Calculated properties

| Compound | Symmetry | System | Theory | Remark | Result | measured |
|---|---|---|---|---|---|---|
| CrFeRhGe | F-43m | - | DFT (PBEsol) | - | energy of formation -0.12 eV/atom | - |
| monoclinic BaSrGaGeN | P21/m, #11 | p-type carriers | HSE06+SOC | - | highest power factor over relaxation time (300 K) 12 ×10¹⁰ W/(m K² s); highest power factor over relaxation time (600 K) 28 ×10¹⁰ W/(m K² s); highest power factor over relaxation time (900 K) 41 ×10¹⁰ W/(m K² s) | - |
| rhombohedral Ba6SnNb4O18 | R-3m, #166 | electron transport | r2SCAN+SOC | - | highest power factor over relaxation time (300 K) 22 ×10¹⁰ W/(m K² s); highest power factor over relaxation time (600 K) 36 ×10¹⁰ W/(m K² s); highest power factor over relaxation time (900 K) 42 ×10¹⁰ W/(m K² s) | - |
| trigonal CrCoAs2 | P-3m1, #164 | - | DFT (r2SCAN) | - | unscreened plasma energy of free electrons 4.70 eV; least unscreened plasma energy over polarisations 4.20 eV; lowest plasmon 19.94 eV; sunlight absorbed by an opaque piece 49 %; daylight through a 10 nm film 32 %; width of hyperbolic range 0.00 eV | - |
| a-WO3 | - | interstitial Li (Li_i) | hybrid DFT (HSE06) | this method failed its lab check; a learned potential made the glass; the carrier often lies away from the defect | standard deviation over sites of the transition level above valence band (+1/0) 0.16 eV | - |
| monoclinic NaNiO2 | - | neutral missing Na atom (VNa) | r2SCAN+U | - | change of the net moment by a vacancy 1 μB | - |
| tetragonal Hf2Ni9As | P4/mmm, #123 | - | DFT (r2SCAN) | - | interband ε2 (0.5 eV) 20; interband ε2 (0.75 eV) 41; interband ε2 (1 eV) 40; interband ε2 (1.25 eV) 43; interband ε2 (1.5 eV) 43; interband ε2 (2 eV) 29 | - |
| orthorhombic HoCuS2 | Pnma, #62 | - | DFT (r2SCAN) | - | shear modulus 33.9 GPa; Young's modulus 89.0 GPa; Poisson ratio 0.31; density 5.96 g/cm³; hydrostatic bulk modulus 79.5 GPa; universal anisotropy index 0.34 | - |
| Sr3SiO(010) (Pnma)/ZrO2(100) (Pca21) junction | - | - | r2SCAN+rVV10 | - | work of separation 1.63 J/m²; shortest distance across 1.93 Å; interface dipole -1.19 eV | - |
| NASICON-type MgTi4(PO4)6 | - | - | DFT (r2SCAN) | - | rms displacement along one axis at 298 K (Mg) 0.090 Å; rms displacement along one axis at 298 K (Ti) 0.066 Å; rms displacement along one axis at 298 K (P) 0.066 Å; rms displacement along one axis at 298 K (O) 0.097 Å | - |
| monoclinic AuNb4P2S20 (100) | C2/c, #15 | terminated by 3 S, with S beneath | r2SCAN+rVV10 | - | cleavage energy 19.0 meV/Å²; tensile surface stress averaged over directions 0.0 N/m | - |
| WPtCu | P4/nmm | -2% biaxial strain in the (110) plane | DFT (r2SCAN) | - | lowest optical phonon at the zone centre (negative if imaginary) 51.48 cm⁻¹ | - |
| orthorhombic Sr2LaNbN4 | Pmn21, #31 | - | r2SCAN shifted to the HSE06 gap | - | refractive index at 589 nm (along a) 2.55; refractive index at 589 nm (along b) 2.46; refractive index at 589 nm (along c) 2.46 | - |
| Mg(OH)2/PtSeTe heterobilayer | - | - | r2SCAN+rVV10 | - | binding energy 13.2 meV/Å²; spacing 2.68 Å; interface dipole -0.221 eV | - |
| tetragonal BaCd2AgSi | I4mm, #107 | - | PET-OMAD-S (machine-learned potential) | - | volume 23.9 Å³/atom | - |
| cubic TbPt4In | F-43m, #216 | - | DFT (r2SCAN) | - | absorption of a small sphere in water (400 to 700 nm) 13 μm²/μm³; absorption of a small sphere in water (700 to 1350 nm) 4.6 μm²/μm³ | - |
| rhombohedral ordered LiTa0.75Nb0.25O3 | R3, #146 | neutral missing Ta atom (VTa), site 3a at 0 0 0.89, Ta-rich | DFT (r2SCAN) | - | unrelaxed formation energy 20.48 eV; change of net moment 1 μB | - |
| orthorhombic Ta5TiGa2C2 | Amm2, #38 | - | DFT (PBEsol) | - | bulk modulus 221 GPa | - |
| orthorhombic MoP2 | Cmc21, #36 | - | HSE06+SOC | - | undoped Seebeck coefficient (c, 300 K) 12 μV/K; undoped Seebeck coefficient (c, 600 K) 15 μV/K; undoped Seebeck coefficient (c, 900 K) 15 μV/K | - |
| monoclinic Fe2Ir | C2/m, #12 | - | DFT (r2SCAN) | - | net moment 2.24 μB/atom | - |
| rhombohedral ZnBiAsSe | R3m, #160 | on the lattice of ZnInAsSe | DFT (PBEsol) | - | lowest optical phonon at the zone centre (negative if imaginary) 33.58 cm⁻¹ | - |
| orthorhombic Sb2Se3 | - | - | r2SCAN+rVV10 | without LO-TO splitting | top optical phonon 236 cm-1 | highest zone-centre phonon 213 cm⁻¹ (at 300 K, by Raman spectroscopy, on a single crystal) |
| PS | P21/c | - | r2SCAN+rVV10 | - | distance to the next valence band 0.11 eV | - |
| trigonal ordered EuI1.5Br0.5 | P3m1, #156 | - | r2SCAN+rVV10 | - | energy of formation -1.95 eV/atom | - |